DFT results

Task: estimate the r²SCAN+U+rVV10 result for Cs3WCl8 in Cmc21.
Answer: absolute local spin moment on W including SOC 0.66 μB and net μ_spin (SOC) 0.98 μB per formula unit

Q: What does DFT-r2SCAN give for CeZnIn in No. 194?
A: The 5d-projected electron count per Ce site in the occupied bands is 2.3, the occupied Ce 5d band centre relative to E_F is -1.83 eV, the 4f-projected electron count per Ce site in the occupied bands is 1.1, the occupied Ce 4f band centre relative to E_F is -0.37 eV, the 3d-projected electron count per Zn site in the occupied bands is 9.9 and the occupied Zn 3d band centre relative to E_F is -7.27 eV.

Task: estimate the r²SCAN+rVV10 result for 66.7SiO2–17.3B2O3–16Al2O3 glass (mol%) (remark: a learned potential made the glass).
Answer: phonon heat capacity C_v(500 K) in the harmonic approximation 1.03 J/(g K) and phonon heat capacity C_v(600 K) in the harmonic approximation 1.10 J/(g K)

Q: What does r²SCAN+U give for Li3Mn2(P2O7)2 in No. 1?
A: The calculated smallest direct band-gap energy E_g,dir is 0.91 eV.

Q: What does DFT-r2SCAN give for CaScZn4 in No. 47 (remark: without LO-TO splitting)?
A: The top zone-centre optical mode is 233 cm-1.

Task: estimate the r²SCAN+rVV10 result for WMo2Se2S4 in No. 187.
Answer: 3p-projected electron count per S site in the occupied bands 4.3 and band center ε_3p − E_VBM of occupied S states -4.03 eV

Task: estimate the DFT-r2SCAN result for Sn5SSe3Te in R3m (+1.5% uniaxial strain along [0001]).
Answer: minimum optical phonon frequency ω_min at the Γ point (imaginary modes negative) 30.55 cm-1

Task: estimate the DFT-HSE06 result for Cs2Na2IrO4 in No. 12.
Answer: calculated energy gap 2.20 eV

Q: What does HSE06+SOC give for p-type carriers in SrAu2O4 in No. 88?
A: The thermopower S with 1e+18 carriers/cm³ at 300 K is 664 μV K⁻¹, the thermopower S with 1e+19 carriers/cm³ at 300 K is 467 μV K⁻¹, the thermopower S with 1e+20 carriers/cm³ at 300 K is 285 μV K⁻¹ and the thermopower S with 1e+21 carriers/cm³ at 300 K is 165 μV K⁻¹.

Task: estimate the DFT-r2SCAN result for Ag2Au3 in No. 2.
Answer: minimum Ag–Ag interatomic distance 2.89 Å, minimum Au–Au interatomic distance 2.89 Å and Ag–Au nearest-neighbor distance 2.90 Å

Task: estimate the r²SCAN+rVV10 result for Rb2Ce2ZrSe6 in C2/m.
Answer: DOS effective mass m_d* of the conduction band 1.3 mₑ, CB effective density of states at 300 K 3.7e+19 cm⁻³, ΔE to next CB (same spin) 0.16 eV, m_dh* 33 mₑ, 300 K effective density of valence-band states N_V 4.7e+21 cm⁻³ and valence-band separation E_v1 − E_v2 within the VBM spin channel 1.47 eV

Task: estimate the DFT-r2SCAN result for Sr2AgAu3 in No. 8.
Answer: L* (CIELAB colour) 78, CIE a* -6, b* value 0.00 and CIELAB chroma 6

Q: What does DFT-r2SCAN give for Tb2Ni5C3 in P4/mbm?
A: The reflectance at 450 nm is 40 %, the reflectance at 550 nm is 44 %, the reflectance at 633 nm is 52 % and the reflectance at 650 nm is 53 %.

Task: estimate the r²SCAN with HSE06 band edges result for a F substitutional on O in Sr4Ta2O9 in No. 176 (12i site at (0.08, 0.35, 0.6), under the growth conditions most favorable for the defect).
Answer: ΔE_f(q = +1) with the Fermi energy at the VBM -3.12 eV, ΔE_f(q = 0) with the Fermi energy at the VBM 1.59 eV and ΔE_f(q = -1) with the Fermi energy at the VBM 6.56 eV

Q: What does r²SCAN with HSE06 band edges give for a Co substitutional on Ni in hexagonal perovskite BaNiO3?
A: The trap level E_t − E_v (+/0) is 1.32 eV, the donor ionization energy (+/0) is 1.93 eV, the acceptor ionization energy (0/−) is 2.14 eV and the trap depth E_c − E_t (0/−) is 1.11 eV.

Task: estimate the DFT-r2SCAN result for BiGa2Al(BO3)4 in C2.
Answer: mean phonon frequency ⟨ω⟩ for Bi atoms 102 cm-1, mean phonon frequency ⟨ω⟩ for Ga atoms 237 cm-1, mean phonon frequency ⟨ω⟩ for Al atoms 394 cm-1, mean phonon frequency ⟨ω⟩ for B atoms 902 cm-1 and mean phonon frequency ⟨ω⟩ for O atoms 526 cm-1

Q: What does r²SCAN+SOC give for electrons as charge carriers in Zn3Te2Se in No. 9?
A: The maximum power factor divided by relaxation time at 600 K with a Seebeck coefficient magnitude of at least 100 μV/K is 3.7 ×10¹⁰ W/(m K² s).

Task: estimate the PET-MAD-S 1.6+D3(BJ) (machine-learned potential) result for BiSeBr in No. 186 (under biaxial strain of +1.5% in the (0001) plane) (remark: without LO-TO splitting).
Answer: top zone-centre optical mode 184 cm-1
In the lab, BiSeBr (Pnma) shows a highest zone-centre phonon of 180 cm⁻¹ (film, Raman).

Q: What does r²SCAN+rVV10 give for Cu3Au-type PaIr3(110) on tetragonal AlInP2(100) [zincblende (110)]?
A: The shortest distance across the interface is 2.18 Å and the interface dipole potential step ΔV is -0.21 eV.

Task: estimate the DFT (LDA) result for ordered In0.5Al0.5P in No. 115 (under biaxial strain of -3% in the (100) plane).
Answer: E(ε) − E(0) 19.68 meV atom⁻¹ and average in-plane normal stress (+ tensile, − compressive) -4.746 GPa

Task: estimate the r²SCAN+SOC result for electrons as charge carriers in ordered CuIn0.5Al0.5S2 in No. 82.
Answer: thermopower S with 1e+18 carriers/cm³ at 600 K -383 μV K⁻¹, thermopower S with 1e+19 carriers/cm³ at 600 K -197 μV K⁻¹ and thermopower S with 1e+20 carriers/cm³ at 600 K -67 μV K⁻¹

Task: estimate the DFT-PBEsol result for an Ag substitutional on Ru (14-fold site) in NbRu2RhAl2 in No. 99 (on 1 of 8 sublattice sites).
Answer: ΔE_sub 1.48 eV

Task: estimate the r²SCAN+rVV10 result for ZnAs2F8 in C2/c.
Answer: 2p-projected electron count per F site in the occupied bands 5.6 and band center ε_2p − E_VBM of occupied F states -3.41 eV

Task: estimate the DFT-r2SCAN result for Ag2AuZn in P4/mmm.
Answer: electric field gradient V_zz at Ag -3.50 ×10²¹ V/m², Ag quadrupolar asymmetry parameter η_Q 0.91, electric field gradient V_zz at Zn 1.03 ×10²¹ V/m², Zn quadrupolar asymmetry parameter η_Q 0.00, Zn quadrupolar coupling constant C_Q (absolute value) 3.05 MHz and max. NQR freq. (Zn) 0.914 MHz